Simulation summary

Formula  Space group  Method  Result  measured
monoclinic Y<sub>4</sub>CuO<sub>7</sub>  C2/m, no. 12  r²SCAN and HSE06  high-frequency relative permittivity 4.21; ionic part of the relative permittivity 15.3; optical refractive index 2.05; Δn 0.195; sub-gap reflectivity R 0.119; electronic polarisability 19.1 Å³ per formula unit  -
monoclinic LaTi<sub>3</sub>O<sub>7</sub>  P2<sub>1</sub>/m, no. 11  HSE06 hybrid DFT  high-frequency relative permittivity 6.02; optical refractive index 2.45; Δn 0.350; sub-gap reflectivity R 0.177; electronic polarisability 19.7 Å³ per formula unit  -
Ni2GeO4  Fd-3m  PBEsol+U  high-frequency relative permittivity 4.68; ionic part of the relative permittivity 4.66; optical refractive index 2.16; Δn 0.000; sub-gap reflectivity R 0.135; electronic polarisability 9.21 Å³ per formula unit  -
K2SnO3  Pnma  HSE06 hybrid DFT  high-frequency relative permittivity 2.83; optical refractive index 1.68; Δn 0.115; sub-gap reflectivity R 0.065; electronic polarisability 9.46 Å³ per formula unit  -
rhombohedral Ca<sub>2</sub>Pt<sub>3</sub>O<sub>8</sub>  R-3m, no. 166  HSE06 hybrid DFT  high-frequency relative permittivity 4.74; optical refractive index 2.18; Δn 0.492; sub-gap reflectivity R 0.137; electronic polarisability 22.8 Å³ per formula unit  -
cubic Pb<sub>2</sub>GdAl<sub>3</sub>O<sub>8</sub>  Pn-3m, no. 224  HSE06 hybrid DFT  high-frequency relative permittivity 3.50; optical refractive index 1.87; Δn 0.000; sub-gap reflectivity R 0.092; electronic polarisability 23.1 Å³ per formula unit  -
monoclinic Cs<sub>3</sub>AlO<sub>3</sub>  P2<sub>1</sub>/c, no. 14  r2SCAN meta-GGA  high-frequency relative permittivity 3.10; ionic part of the relative permittivity 7.99; optical refractive index 1.76; Δn 0.043; sub-gap reflectivity R 0.076; electronic polarisability 16.3 Å³ per formula unit  -
Ba3Ga2Ge4O14  P321  r2SCAN meta-GGA  high-frequency relative permittivity 3.41; ionic part of the relative permittivity 6.83; optical refractive index 1.85; Δn 0.005; sub-gap reflectivity R 0.089; electronic polarisability 34.3 Å³ per formula unit  -
tetragonal K<sub>2</sub>SrP<sub>4</sub>O<sub>12</sub>  I-4, no. 82  r2SCAN meta-GGA  high-frequency relative permittivity 2.35; ionic part of the relative permittivity 3.55; optical refractive index 1.53; Δn 0.020; sub-gap reflectivity R 0.044; electronic polarisability 20.8 Å³ per formula unit  -
trigonal MgPtTeO<sub>6</sub>  P-31c, no. 163  r2SCAN meta-GGA  high-frequency relative permittivity 4.57; ionic part of the relative permittivity 4.94; optical refractive index 2.14; Δn 0.436; sub-gap reflectivity R 0.131; electronic polarisability 13.2 Å³ per formula unit  -
wurtsalt ZnZrN<sub>2</sub>  -  r²SCANh  high-frequency relative permittivity 7.38; frequency of the softest optical mode at the Brillouin-zone center 103 cm⁻¹; ω<sub>max</sub>(Γ) with LO–TO splitting 749 cm⁻¹  -
Al2SbP  I-42d  HSE06 hybrid DFT  high-frequency relative permittivity 8.88; optical refractive index 2.98; Δn 0.003; sub-gap reflectivity R 0.248; electronic polarisability 16.9 Å³ per formula unit  -
trigonal LaAl(PO<sub>4</sub>)<sub>2</sub>  P-3, no. 147  HSE06 hybrid DFT  high-frequency relative permittivity 2.96; optical refractive index 1.72; Δn 0.024; sub-gap reflectivity R 0.070; electronic polarisability 13.1 Å³ per formula unit  -
double perovskite Ca<sub>2</sub>TiSiO<sub>6</sub>  -  HSE06 hybrid DFT  high-frequency relative permittivity 4.25; optical refractive index 2.06; Δn 0.000; sub-gap reflectivity R 0.120; electronic polarisability 12.6 Å³ per formula unit  -
monoclinic Ba(O<sub>2</sub>)<sub>3</sub>  C2/c, no. 15  r²SCAN and HSE06  high-frequency relative permittivity 3.57; ionic part of the relative permittivity 5.60; optical refractive index 1.89; Δn 0.380; sub-gap reflectivity R 0.095; electronic polarisability 12.5 Å³ per formula unit  -
orthorhombic zinc monoantimonide  Pbca, no. 61  r2SCAN meta-GGA  high-frequency relative permittivity 21.7; ionic part of the relative permittivity 5.18; optical refractive index 4.66; Δn 0.454; sub-gap reflectivity R 0.418; electronic polarisability 10.2 Å³ per formula unit  refractive index 4.51 (single crystal, along a, polarised mid-infrared interference fringes)
Ca2MgSe3  Immm  HSE06 hybrid DFT  high-frequency relative permittivity 5.31; optical refractive index 2.30; Δn 0.004; sub-gap reflectivity R 0.156; electronic polarisability 20.5 Å³ per formula unit  -
monoclinic Zn<sub>2</sub>GeF<sub>8</sub>  C2/m, no. 12  HSE06 hybrid DFT  high-frequency relative permittivity 2.25; optical refractive index 1.50; Δn 0.013; sub-gap reflectivity R 0.040; electronic polarisability 8.77 Å³ per formula unit  -
orthorhombic Ba<sub>4</sub>GaTaO<sub>8</sub>  Cmmm, no. 65  HSE06 hybrid DFT  high-frequency relative permittivity 3.95; optical refractive index 1.99; Δn 0.011; sub-gap reflectivity R 0.109; electronic polarisability 26.0 Å³ per formula unit  -
monoclinic cesium niobate  P2<sub>1</sub>/c, no. 14  r2SCAN meta-GGA  high-frequency relative permittivity 3.39; ionic part of the relative permittivity 9.18; optical refractive index 1.84; Δn 0.138; sub-gap reflectivity R 0.088; electronic polarisability 10.1 Å³ per formula unit  -
scheelite-type barium tungstate  I4<sub>1</sub>/a, no. 88  PBE+U  high-frequency relative permittivity 3.38  -
C3HO6Tb  Pnma  HSE06 hybrid DFT  high-frequency relative permittivity 2.80; optical refractive index 1.67; Δn 0.043; sub-gap reflectivity R 0.063; electronic polarisability 10.7 Å³ per formula unit  -
Ba2CaSi4B2O14  I-42m  r2SCAN meta-GGA  high-frequency relative permittivity 2.67; ionic part of the relative permittivity 4.56; optical refractive index 1.63; Δn 0.007; sub-gap reflectivity R 0.058; electronic polarisability 26.4 Å³ per formula unit  -
triclinic PtSi<sub>3</sub>As<sub>2</sub>  P1, no. 1  r2SCAN meta-GGA  high-frequency relative permittivity 18.8; ionic part of the relative permittivity 1.87; optical refractive index 4.34; Δn 0.294; sub-gap reflectivity R 0.391; electronic polarisability 22.8 Å³ per formula unit  -
monoclinic BaBiO<sub>2</sub>F  P2<sub>1</sub>/m, no. 11  HSE06 hybrid DFT  high-frequency relative permittivity 3.19; optical refractive index 1.78; Δn 0.202; sub-gap reflectivity R 0.079; electronic polarisability 11.0 Å³ per formula unit  -
monoclinic Ca<sub>2</sub>MgMnSe<sub>4</sub>  P2/m, no. 10  HSE06 hybrid DFT  high-frequency relative permittivity 5.79; optical refractive index 2.41; Δn 0.012; sub-gap reflectivity R 0.170; electronic polarisability 27.2 Å³ per formula unit  -
trigonal AgMgGaF<sub>6</sub>  P-31c, no. 163  r2SCAN meta-GGA  high-frequency relative permittivity 2.20; ionic part of the relative permittivity 3.37; optical refractive index 1.48; Δn 0.008; sub-gap reflectivity R 0.038; electronic polarisability 8.21 Å³ per formula unit  -
orthorhombic Cs<sub>2</sub>VF<sub>6</sub>  Immm, no. 71  HSE06 hybrid DFT  high-frequency relative permittivity 2.13; optical refractive index 1.46; Δn 0.005; sub-gap reflectivity R 0.035; electronic polarisability 11.9 Å³ per formula unit  -
monoclinic Ba<sub>2</sub>SrCaSe<sub>4</sub>  P2/m, no. 10  HSE06 hybrid DFT  high-frequency relative permittivity 4.80; optical refractive index 2.19; Δn 0.011; sub-gap reflectivity R 0.139; electronic polarisability 34.1 Å³ per formula unit  -
beta-nickel oxalate  -  r²SCAN+U and HSE06  high-frequency relative permittivity 3.16; ionic part of the relative permittivity 2.76; optical refractive index 1.78; Δn 0.276; sub-gap reflectivity R 0.078; electronic polarisability 6.88 Å³ per formula unit  -
trigonal Mg<sub>2</sub>SeS  P3m1, no. 156  r2SCAN meta-GGA  high-frequency relative permittivity 4.01; ionic part of the relative permittivity 2.58; optical refractive index 2.00; Δn 0.021; sub-gap reflectivity R 0.111; electronic polarisability 11.7 Å³ per formula unit  -
trigonal ytterbium(II) iodide  P-3m1, no. 164  HSE06 hybrid DFT  high-frequency relative permittivity 3.87; optical refractive index 1.97; Δn 0.110; sub-gap reflectivity R 0.106; electronic polarisability 13.7 Å³ per formula unit  -